DFT results

r2SCAN gives Fr2RbScF6 (Fm-3m) a calculated lowest direct bandgap of 7.21 eV, a calculated SOC-corrected band gap of 7.15 eV and a calculated lowest direct bandgap including spin-orbit interaction of 7.18 eV.
HSE06 predicts that Li4PbNiO6 (C2) has a calculated lowest direct bandgap of 3.26 eV and a calculated SOC-corrected band gap of 2.91 eV.
GW (G0W0@r²SCAN) gives As2Te2S (P-1) a calculated lowest direct bandgap of 1.17 eV, a quasiparticle renormalization factor Z at the VBM of 0.75, a CBM quasiparticle weight Z of 0.77, a calculated SOC-corrected band gap of 0.99 eV and a calculated lowest direct bandgap including spin-orbit interaction of 1.15 eV.
GW (G0W0@r²SCAN) predicts that monoclinic LaB3O6 (C2/c) has a calculated lowest direct bandgap of 8.88 eV, a quasiparticle renormalization factor Z at the VBM of 0.80, a CBM quasiparticle weight Z of 0.86, a calculated SOC-corrected band gap of 8.79 eV and a calculated lowest direct bandgap including spin-orbit interaction of 8.84 eV.
HSE06 gives monoclinic C4H4BrCuO4PS (P21/c) a calculated lowest direct bandgap of 3.30 eV.
HSE06 gives orthorhombic BaNi2In8O15 (Cmc21) a calculated lowest direct bandgap of 2.80 eV.
HSE06 predicts that cubic Na6NiCl8 (Fm-3m) has a calculated lowest direct bandgap of 4.70 eV.
HSE06 predicts that LuFe2O4 (R-3m) has a calculated lowest direct bandgap of 1.35 eV. As measured, it has an optical gap of 0.5 eV (roughly, the onset of charge transfer from Fe²⁺ to Fe³⁺, at an unstated temperature, from optical transmittance, on a single crystal).
HSE06 gives K2P2S6 (Immm) a calculated lowest direct bandgap of 2.65 eV and a calculated SOC-corrected band gap of 2.63 eV.
HSE06 predicts that monoclinic Ac(CN2)Cl (P21/m) has a calculated lowest direct bandgap of 5.41 eV, a calculated SOC-corrected band gap of 5.04 eV and a calculated lowest direct bandgap including spin-orbit interaction of 5.42 eV.
r²SCAN+rVV10 gives tetragonal HgCd3Te4 (I-42m) a calculated lowest direct bandgap of 0.74 eV and a calculated SOC-corrected band gap of 0.49 eV. When Cd0.75Hg0.25Te (alloy, F-43m) is measured, the optical gap is 1.15 eV (film, electrodeposited as x = 0.72, annealed at 300 C with Hg loss, optical absorption) and the optical gap is 1.03 eV (film, electrodeposited, annealed at 300 C, optical absorption).
r2SCAN gives monoclinic Gd2OS2 (P21/c) a calculated lowest direct bandgap of 2.84 eV.